DFT results

Within r2SCAN+U, CaV2O4 (P1, no. 1) is found to have an elastic constant (C24) of -19.8 GPa, an elastic constant (C25) of 6.6 GPa, an elastic constant (C26) of -3.3 GPa, an elastic constant (C34) of 3.4 GPa, an elastic constant (C35) of 5.0 GPa and an elastic constant (C36) of -7.9 GPa.

Within r2SCAN with HSE06 band edges, an oxygen vacancy in TiGeO4 (P21/c, no. 14) (Wyck. 4e, frac. coords 0.35 0.7 0.66, defect's lowest-energy growth limit) (remark: further charges may be stable) is found to have a formation energy with Fermi level in mid gap of -0.30 eV.

Sr3MgBr8 (C222, no. 21) was studied in r2SCAN+SOC, where its valence spin splitting equals 13 meV, its valence spin splitting coefficient α equals 0.10 eV Å and its conduction spin splitting equals 0.00 meV.

Interstitial magnesium in MgCdO2 (R-3m, no. 166) (under the most favorable growth conditions for the defect) was studied in r2SCAN with HSE06 band edges (remark: further charges may be stable), where its formation energy with Fermi level in mid gap equals 3.91 eV.

Within r2SCAN+rVV10, amorphous Ge31As11Sb16Se42 (remark: a learned potential made the glass) is found to have a harmonic heat capacity (500 K) of 0.294 J/(g K) and a harmonic heat capacity (600 K) of 0.295 J/(g K).

Within r2SCAN, Mg2ScCr3Se8 (R-3m) (at 300 K) is found to have a lattice thermal conductivity of 9.3 W/(m K), an isotopically pure lattice thermal conductivity of 9.6 W/(m K), a lattice thermal conductivity in 100 nm grains of 4.3 W/(m K), a lattice thermal diffusivity of 5.5 mm²/s, an isochoric heat capacity of 1.70 MJ/(m³ K) and a heat capacity weighted anharmonic linewidth percent of frequency of 0.73.

Within r2SCAN+rVV10, La4AsTe2S (P2/m, no. 10) is found to have a shear modulus of 36.9 GPa, a Young's modulus of 93.7 GPa, a Poisson ratio of 0.27, a density of 6.26 g/cm³, a hydrostatic bulk modulus of 67.9 GPa and a universal anisotropy index of 1.9.

Within r2SCAN and r2SCAN+rVV10, In2Te2Se (Cc) (remark: signs depend on the cell's orientation) is found to have a Pockels coefficient (r51) of 2.35 pm/V, a Pockels coefficient (r42) of 2.26 pm/V, a Pockels coefficient (r31) of 1.88 pm/V and a Pockels coefficient (r53) of 1.03 pm/V.

ZnSiCl6 (R-3, no. 148) (in the CdSiCl6 lattice) was studied in HSE06, where its calculated band gap equals 3.28 eV.

Within r2SCAN, anhydrite (CaSO4) (Cmcm) (remark: without LO-TO splitting) is found to have a highest zone-center phonon frequency of 1152 cm⁻¹. Measurements on it find a highest zone-centre phonon of 1160 cm⁻¹ (Raman).

Cs2CeSm2S6 (C2/m, no. 12) was studied in r2SCAN+rVV10, where its mean Bader basin volume (Cs) equals 37.9 Å³, its mean Bader basin volume (Ce) equals 18.5 Å³, its mean Bader basin volume (Sm) equals 18.0 Å³ and its mean Bader basin volume (S) equals 34.2 Å³.

NiAuAgIn2 (P3m1, no. 156) was studied in r2SCAN, where its formation energy equals -0.07 eV per atom.

InGa3As2Sb2 (P-4m2, no. 115) was studied in HSE06, where its calculated band gap equals 0.46 eV.

Sc4HfAs5 (Immm, no. 71) was studied in r2SCAN, where its band centre from the Fermi level (filled shells, As 4p) equals -3.27 eV.

MgIn2 (Cmmm, no. 65) was studied in r2SCAN+D3(BJ), where its density of states within about 0.2 eV of the Fermi level equals 0.371 states/eV per atom.

Within r2SCAN, CuCrTiSe4 (Imma, no. 74) is found to have a mean Bader basin volume (Cu) of 14.9 Å³, a mean Bader basin volume (Cr) of 10.8 Å³, a mean Bader basin volume (Ti) of 9.8 Å³ and a mean Bader basin volume (Se) of 27.0 Å³.

A neutral strontium vacancy in Sr2LaTaO6 (P21/c, no. 14) (40-atom simulation cell) was studied in HISS, where its calculated gap between filled and empty levels equals 3.240 eV, its net spin moment of the cell equals 0.000 μB and its largest spin moment on one atom equals 0.750 μB.

Within BEEF-vdW, Cu2ZnSnSe4 (I-42m) is found to have a volume of 24.6 Å³ per atom. Experiment gives it a volume of 22.93 Å³/atom (diffraction).

La6OsCl10 (P-1, no. 2) was studied in HSE06, where its calculated least direct gap equals 0.72 eV, its calculated band gap with spin-orbit coupling equals 0.65 eV and its calculated least direct gap with spin-orbit coupling equals 0.74 eV.

ScHf2Zr3 (P-62m, no. 189) was studied in r2SCAN, where its electrons per atom (filled shells, Sc 3d) equals 1.8, its band centre from the Fermi level (filled shells, Sc 3d) equals -1.25 eV, its electrons per atom (filled shells, Hf 5d) equals 3.1, its band centre from the Fermi level (filled shells, Hf 5d) equals -1.37 eV, its electrons per atom (filled shells, Zr 4d) equals 3.1 and its band centre from the Fermi level (filled shells, Zr 4d) equals -1.41 eV.

CaAgTi(PO4)3 (R3c, no. 161) was studied in r2SCAN, where its net magnetic moment equals 0.00 μB per atom.

GaSb(110) contacted by TiSi was studied in r2SCAN, where its interface energy equals 1.04 J/m².

Ba2CuScO4 (P4/mmm, no. 123) was studied in r2SCAN, where its r2SCAN gap without the coupling equals 2.37 eV.

La2Ir2In (C2/c, no. 15) was studied in r2SCAN, where its electrons per atom (filled shells, La 5d) equals 2.1, its band centre from the Fermi level (filled shells, La 5d) equals -2.60 eV, its electrons per atom (filled shells, La 4f) equals 0.2, its band centre from the Fermi level (filled shells, La 4f) equals -1.95 eV, its electrons per atom (filled shells, Ir 5d) equals 8.0 and its band centre from the Fermi level (filled shells, Ir 5d) equals -2.54 eV.

PtGeS (Pca21) was studied in HSE06+SOC, where its undoped Seebeck coefficient with scattering by density of states (900 K) equals -633 μV/K.

An antimony-on-tellurium substitution in Sr2MgTeO6 (C2/m, no. 12) (under the most favorable growth conditions for the defect) was studied in r2SCAN with HSE06 band edges (remark: further charges may be stable), where its formation energy with Fermi level at valence band top (charge +1) equals 1.06 eV, its formation energy with Fermi level at valence band top (charge 0) equals 0.73 eV and its formation energy with Fermi level at valence band top (charge -1) equals 1.88 eV.

Sodium in an interstitial position in MgBeSn2As4 (I-4, no. 82) was studied in a hydrogen-like model (on r2SCAN+rVV10's band mass) (remark: a hydrogen-like estimate), where its defect's donor level, below the conduction-band bottom equals 0.01 eV and its defect's deepest level, from the nearer band edge equals 0.01 eV.

Within isotropic Eliashberg theory in r2SCAN, Y6Al2BC (Fm-3m) (spin-orbit: if heavy) is found to have a superconducting temperature by isotropic Eliashberg theory of 2.2 K.

Cd2GeSe4 (I-42m, no. 121) was studied in HSE06, where its net magnetic moment equals 0.00 μB per atom.

Within r2SCAN, Pd7B3 (P63mc, no. 186) is found to have an electrons per atom (filled shells, Pd 4d) of 9.2, a band centre from the Fermi level (filled shells, Pd 4d) of -3.44 eV, an electrons per atom (filled shells, B 2p) of 2.3 and a band centre from the Fermi level (filled shells, B 2p) of -4.82 eV.

Cu6AlSi (Pmm2, no. 25) was studied in r2SCAN, where its states at the Fermi level equals 0.27 per eV per atom.

Within r2SCAN, Zn3(BO3)(PO4) (Cm) is found to have a highest phonon frequency of 1328 cm-1, a highest longitudinal phonon frequency at gamma of 1328 cm-1, a mean phonon frequency of 471 cm-1, a Debye temperature of the mean phonon frequency of 903 K, a widest phonon gap of 190 cm-1 and a zero point energy of 87.5 meV/atom.